According to HSE, FrAuCl3 in I4/mmm has a theoretical bandgap of 1.10 eV.
At the r²SCAN level, La2FeIr4P3 in P-4m2 shows a formation enthalpy of -0.99 eV/atom.
At the r2SCAN+rVV10 level, C28H26Mn2N4O10 in P-1 shows a ΔE_hull of 168 meV atom⁻¹, a cohesive energy per atom of 5.13 eV/atom and a ρ of 1.74 g/cm3.
According to r2SCAN+rVV10 with HSE06 band edges, a Cu (100) contact on SrTiO3 (100) (remark: this method failed a lab check: a barrier's change between two metals on one substrate) has a Schottky barrier to the conduction band of 0.18 eV and a Schottky barrier to the valence band of 3.15 eV.
According to HSE06 + spin-orbit coupling, NaIn in Fd-3m has a S (undoped, 300 K) of -14 μV/K, a S (undoped, 600 K) of -26 μV/K and a S (undoped, 900 K) of -34 μV/K.
According to r2SCAN+rVV10, CsRbSe5 in Cm has an electron effective mass at 8° from the normal to the bc plane of 0.28 m_0, an effective mass mn* for electrons 8° away from the c axis of 0.93 m_0 and a conduction-band effective mass along b of 3.6 m_0.
At the r2SCAN+U+rVV10 level, Cu10Al11SiO23(OH) in Pm shows a sliding energy barrier of 2.96 meV Å⁻² and a sliding energy barrier (higher value if there are two interlayer gaps) of 2.96 meV Å⁻².
According to r²SCAN, Ni5Zn4 in I4/mmm has a formation enthalpy of -0.15 eV/atom.
At the BEEF-vdW level, DyCu2Ga2 in I4/mmm (with the lattice vectors of DyCu2Si2) shows a degree of spin polarisation around EF of -68.15 % and a maximum local spin moment of 4.622 μB.
According to r²SCAN, SrGaAl3 in I4mm has an average Sr Bader charge of 1.34 e, an average Ga Bader charge of -1.96 e and an average Al Bader charge of 0.21 e.
At the PET-OMat-S (machine-learned potential) level, TaPd6Zn in P4/mmm (P = 12 GPa) shows a mean atomic volume of 14.4 Å3/atom.
At the r2SCAN+rVV10 level, Sb-121 Moessbauer spectrometry of LaIn2Sb2 in Cmcm shows an average isomer shift relative to InSb of -0.46 mm/s.
At the HSE level, yttrium oxide iodide in P4/nmm shows a theoretical 1L band gap of 4.56 eV.
According to r²SCAN, ScNbCo2Sb2 in Pmn2_1 has an εs of 27.4.
According to r2SCAN+rVV10, MnAsS4 in C2/m (calculated at 600 K) (remark: metallic, and in good metals electrons carry most of the heat; the lattice part leaves out scattering by electrons, so may be too high) has an a-axis lattice thermal conductivity of 1.2 W/m-K, a lattice thermal conductivity along the b axis of 10 W/m-K and a lattice thermal conductivity along [001] of 10 W/m-K.
At the r²SCAN level, Hf4Se in I-42d shows a NN Hf–Se separation of 2.69 angstrom.
Measurements on Bi2Se2Te (R-3m) find a volume of 29.43 Å³/atom (diffraction). According to PBEsol+D3(BJ), Bi2Se2Te in R3m has a mean atomic volume of 28.1 Å3/atom.
At the r2SCAN+U level, La2FeGaO6 in P2_1/c (calculated at 600 K) shows a 50% thermal conductivity accumulation frequency at 100 nm grain size of 65 1/cm and a 90% thermal conductivity accumulation frequency at 100 nm grain size of 339 1/cm.
At the r²SCAN level, Fe2NiIr in Pmmm shows a magnetic moment per atom of 0.00 μ_B/atom.
At the r²SCAN level, LiBa4W2N7 in P2/c shows an average Li Bader charge of 0.88 e, an average Ba Bader charge of 1.46 e, an average W Bader charge of 2.30 e and an average N Bader charge of -1.61 e.
At the r2SCAN + spin-orbit coupling level, hole transport in aluminium monotelluride in P6_3/mmc (remark: The undoped crystal's own electrons and holes change the coefficient by 10 μV/K or more up to 10¹⁸ per cm³ at 900 K, and the second set's often at heavier doping and lower temperature too. Those values hang on the gap, and on giving electrons and holes the same relaxation time. r2SCAN usually makes a gap too narrow. HSE06 gives these bands a gap of 1.38 eV) shows a thermoelectric power at room temperature and a carrier density of 1e+18 cm⁻³ of 421 μV/K, a thermoelectric power at room temperature and a carrier density of 1e+19 cm⁻³ of 230 μV/K and a thermoelectric power at room temperature and a carrier density of 1e+20 cm⁻³ of 79 μV/K.
At the r²SCAN level, ordered Sr0.5Ca0.5Ge (102) in Pmc2_1 (Ge termination above Sr and, on the other side, Ge termination above Ca) shows a surface energy γ̄ (mean of top and bottom surfaces) of 0.61 J m-2 and a mean tensile surface stress averaged over in-plane directions of 0.8 N/m.
At the r²SCAN level, Co3Pt2 in Fdd2 shows a mean atomic volume of 13.0 Å3/atom.
According to r2SCAN+rVV10, Ni5GeSe2 in I4/mmm has an interband ε2 at 0.5 eV of 47, an interband ε2 at 0.75 eV of 24, an interband ε2 at 1 eV of 32, an interband ε2 at 1.25 eV of 37, an interband ε2 at 1.5 eV of 33 and an interband ε2 at 2 eV of 24.